Computed values

Compound & Symmetry & Case & Functional & Result & observed \\
\hline
trigonal BaTiTa$_2$O$_8$ & P$\bar{3}$m1 & on the lattice of BaTiV2O8 & DFT (PBEsol) & lowest Γ-point phonon frequency excluding acoustic modes (imaginary reported as negative) -123.8 1/cm & - \\
monoclinic Mg$_2$ScPd$_2$ & C2/m & +0.8% uniaxial strain along [001] & r2SCAN meta-GGA & lowest Γ-point phonon frequency excluding acoustic modes (imaginary reported as negative) 83.24 1/cm & - \\
rhombohedral Sr$_2$PdCu & R3m & -1% biaxial strain in the (11-20) plane & CHGNet 0.3.0 (machine-learned potential) & lowest Γ-point phonon frequency excluding acoustic modes (imaginary reported as negative) 48.20 1/cm & - \\
C40 vanadium disilicide & P6$_2$22 & +1.5% shear strain between [11-20] and [1-100] & r2SCAN meta-GGA & lowest Γ-point phonon frequency excluding acoustic modes (imaginary reported as negative) 158.3 1/cm & - \\
Ca3WO6 & C2/m & -1.5% uniaxial strain along [100] & r2SCAN meta-GGA & lowest Γ-point phonon frequency excluding acoustic modes (imaginary reported as negative) 16.99 1/cm; orientationally averaged electronic relative permittivity ε$_r$,∞ 4.046; mean long-wavelength refractive index 2.011 & - \\
cubic Co$_4$FeNi$_3$ & Im$\bar{3}$m & - & SevenNet-l3i5 (machine-learned potential) & lowest Γ-point phonon frequency excluding acoustic modes (imaginary reported as negative) -133.8 1/cm & - \\
tetragonal Cu$_4$Bi & I4/m & - & HSE12 & lowest Γ-point phonon frequency excluding acoustic modes (imaginary reported as negative) 78.81 1/cm & - \\
monoclinic Ag$_3$SbS$_2$Te$_2$ & C2 & - & DFT (PBEsol) & lowest Γ-point phonon frequency excluding acoustic modes (imaginary reported as negative) 25.26 1/cm & - \\
rhombohedral Sc$_2$YAl$_2$N$_5$ & R3m & +1.5% biaxial strain in the (0001) plane & PET-OMat-S+D3(BJ) (machine-learned potential) & lowest Γ-point phonon frequency excluding acoustic modes (imaginary reported as negative) 110.9 1/cm & - \\
rhombohedral CsYIn$_2$Br$_6$ & R3 & on the lattice of CsLaIn2Br6 & PET-OMat-S (machine-learned potential) & lowest Γ-point phonon frequency excluding acoustic modes (imaginary reported as negative) 24.91 1/cm & - \\
huanzalaite (magnesium tungstate) & - & +2.25% shear strain between [100] and [010] & r2SCAN meta-GGA & lowest Γ-point phonon frequency excluding acoustic modes (imaginary reported as negative) 98.43 1/cm; orientationally averaged electronic relative permittivity ε$_r$,∞ 4.096; mean long-wavelength refractive index 2.024 & unstrained MgWO4 (P2/c): refractive index = 2.2027 (at 633 nm, greatest principal value, prism coupler) \\
tetragonal SrPbP & P4/nmm & at 3 GPa & HSE06 hybrid DFT & lowest Γ-point phonon frequency excluding acoustic modes (imaginary reported as negative) 42.07 1/cm & - \\
tetragonal RuIn$_3$ & P4$_2$/mnm & - & DFT (PBEsol) & lowest Γ-point phonon frequency excluding acoustic modes (imaginary reported as negative) 47.90 1/cm; κ$_l$,avg (300 K) 4.075 W/mK; lattice thermal conductivity perpendicular to the c axis at room temperature 4.373 W/mK; lattice thermal conductivity κ$_L$ along c at room temperature 3.480 W/mK; orientation-averaged phonon thermal conductivity at room temperature for isotopically pure material 4.089 W/mK & thermal conductivity = 5.5 W/(m K) (300 K, less the electrons' part, lattice part), thermal conductivity = 2 W/(m K) (polycrystal, 290 K, steady state) \\
monoclinic SnTiTe$_4$ & P2/m & at 1.5 GPa & r2SCAN+D3(BJ) & lowest Γ-point phonon frequency excluding acoustic modes (imaginary reported as negative) 49.35 1/cm & - \\
orthorhombic MgSiPAs & I2$_1$2$_1$2$_1$ & - & HSE06 hybrid DFT & lowest Γ-point phonon frequency excluding acoustic modes (imaginary reported as negative) 102.4 1/cm & - \\
rhombohedral lithium aluminum selenide & R3m & - & SevenNet-0 (machine-learned potential) & lowest Γ-point phonon frequency excluding acoustic modes (imaginary reported as negative) 66.91 1/cm & - \\
orthorhombic CaAuLi & Imm2 & - & DFT (PBEsol) & lowest Γ-point phonon frequency excluding acoustic modes (imaginary reported as negative) 52.01 1/cm & - \\
tetragonal YRu$_2$Sb$_2$ & I4/mmm & - & r2SCAN meta-GGA & lowest Γ-point phonon frequency excluding acoustic modes (imaginary reported as negative) 76.53 1/cm & - \\
cubic Pd$_3$Zn & Pm$\bar{3}$m & +1.5% biaxial strain in the (001) plane, other dimensions held & HSE12 & lowest Γ-point phonon frequency excluding acoustic modes (imaginary reported as negative) 118.6 1/cm & - \\
Ti4MgSiC2 & P-6m2 & - & HSE06 hybrid DFT & lowest Γ-point phonon frequency excluding acoustic modes (imaginary reported as negative) 92.62 1/cm & - \\
monoclinic ordered GaP$_{0.25}$Sb$_{0.75}$ & Cm & -0.8% biaxial strain in the (001) plane & DFT (PBEsol) & lowest Γ-point phonon frequency excluding acoustic modes (imaginary reported as negative) 34.87 1/cm & - \\
IrIn6 & P4/mmm & -2% biaxial strain in the (001) plane & PET-OMAD-S (machine-learned potential) & lowest Γ-point phonon frequency excluding acoustic modes (imaginary reported as negative) 26.88 1/cm & - \\
monoclinic Na$_6$CdGe$_2$ & C2/m & - & PET-OMat-S (machine-learned potential) & lowest Γ-point phonon frequency excluding acoustic modes (imaginary reported as negative) 53.93 1/cm & - \\
monoclinic Y$_2$ZnAl$_6$ & C2/m & - & PET-MAD-S 1.6 (machine-learned potential) & lowest Γ-point phonon frequency excluding acoustic modes (imaginary reported as negative) 95.18 1/cm & - \\